NiAs-type AuSn: calculated and measured properties

Density. Calculations give 11.59 g/cm³ with r²SCAN+rVV10, 11.63 g/cm³ with GGA-PBEsol, 11.2 g/cm³ with rev-vdW-DF2, 11.39 g/cm³ with r²SCAN, 11.93 g/cm³ with LDA and 10.98 g/cm³ with GGA-PBE. Measurements give 11.74 g/cm³ (δ, NiAs type) and 11700 kg/m³, or 11.7 g/cm³ (δ).

Band gap. Calculations give 0.00 eV with SOGGA, 0.00 eV with HSE, 0.00 eV with HISS+SOC, 0.00 eV with GGA-PBE, 0.00 eV with GGA-PBEsol, 0.00 eV with HSE12, 0.00 eV with GAM, 0.00 eV with LDA, 0.00 eV with LDA (VWN), 0.00 eV with r²SCAN, 0.00 eV with TM, 0.00 eV with r²SCAN+SOC, 0.00 eV with r²SCAN+D3(BJ)-ATM and 0.00 eV with RPBE. Experiment gives 0 eV (B8_1, a metal, no gap).

Formation energy. Calculations give -0.131 eV/atom with r²SCAN, -0.11 eV/atom with PBE0, -0.135 eV/atom with HSE, -0.158 eV/atom with BLYP, -0.19 eV/atom with SevenNet-l3i5 (machine-learned potential), -0.138 eV/atom with r²SCAN, corrected for spin-orbit coupling, -0.186 eV/atom with GGA-PBE, -0.141 eV/atom with r²SCAN+D3(BJ)-ATM, -0.231 eV/atom with LDA, -0.156 eV/atom with vdW-DF2, -0.182 eV/atom with MACE-MPA-0 (a learned potential that was trained on PBE), at its own relaxed structure and not DFT's, -0.172 eV/atom with revPBE, -0.211 eV/atom with GGA-PBEsol and -0.182 eV/atom with MACE-MPA-0 (machine-learned potential). Measurements give -30.1 kJ/mol, or -0.156 eV/atom (formation enthalpy, NiAs type, 298 K), -30.5 kJ/mol, or -0.158 eV/atom (formation enthalpy, hexagonal, 298 K) and -31 kJ/mol, or -0.16 eV/atom (formation enthalpy, nickel arsenide structure).

Resistivity at 300 K. Calculations give 12 μΩ cm with PBEsol + SOC, 10.85 μΩ cm with GGA-PBEsol and 11.87 μΩ cm with r²SCAN. In the lab it is 11.1 μΩ cm (298 K), 8 μΩ cm (298 K) and 10 μΩ cm (nickel arsenide structure, 298 K, approximate).

Heat capacity at 300 K. Calculations give 50.72 J/(K mol AuSn) with GGA-PBEsol. Measurements give 12.06 cal/(mol K) (heat capacity, 298.15 K).

Entropy at 300 K. Calculations give 97.54 J/(K mol AuSn) with GGA-PBEsol. Measurements give 23.45 cal/(mol K) (standard entropy, 298 K).

Lattice constant c. Calculations give 5.584 Å with r²SCAN+D4, 5.551 Å with HSE, 5.596 Å with r²SCAN, 5.539 Å with GGA-PBEsol, 5.543 Å with SCAN, 5.535 Å with MS2, 5.771 Å with rVV10, 5.594 Å with r²SCANh, 5.659 Å with GGA-PBE, 5.577 Å with OFR2, 5.703 Å with revPBE, 5.537 Å with HSEsol, 5.6 Å with PBE0 and 5.505 Å with LDA. In the lab it is 5.523 Å (NiAs (B8) type, powder, X-ray diffraction), 5.5 Å (NiAs type, composition may deviate from nominal) and 5.512 Å (NiAs type).

Young's modulus. Calculations give 64 GPa with r²SCAN, 55.95 GPa with GGA-PBE, 67.53 GPa with LDA, 42.04 GPa with MACE-MPA-0 (machine-learned potential), 67 GPa with r²SCAN+rVV10, 64.48 GPa with GGA-PBEsol, 60.77 GPa with HSE, 52.63 GPa with PET-OMat-S (machine-learned potential), 50.75 GPa with optB88-vdW, 70.1 GPa with PET-OMAD-S (machine-learned potential) and 61 GPa with PBE+D3(BJ). In the lab it is 71 GPa (resonance) and 87 GPa (δ, bulk specimen, nanoindentation).

Superconducting temperature. Calculations give 0.8 K with anisotropic Eliashberg theory in r²SCAN, 0.74 K with r²SCAN, 0.87 K with r²SCAN, by Allen and Dynes formula, 0.5 K with anisotropic Eliashberg theory in PBEsol, 0.56 K with PBEsol + SOC, by McMillan's formula, 0.85 K with r²SCAN, by McMillan's formula, 0.8 K with Eliashberg theory (on r²SCAN's linear response, with PBEsol's spin-orbit correction), by isotropic Eliashberg theory, 0.57 K with PBEsol + SOC, by Allen and Dynes formula, 0.4 K with isotropic Eliashberg theory in PBEsol, 0.48 K with PBEsol + SOC and 0.7 K with isotropic Eliashberg theory in r²SCAN. Measurements give 1.25 K (B8_1).

Poisson's ratio. Calculations give 0.369 with PET-OMat-S (machine-learned potential), 0.381 with GGA-PBEsol, 0.38 with PBE+D3(BJ), 0.388 with LDA, 0.377 with HSE, 0.362 with PET-OMAD-S (machine-learned potential), 0.372 with optB88-vdW and 0.378 with r²SCAN. In the lab it is 0.3 (δ, bulk specimen, resonance).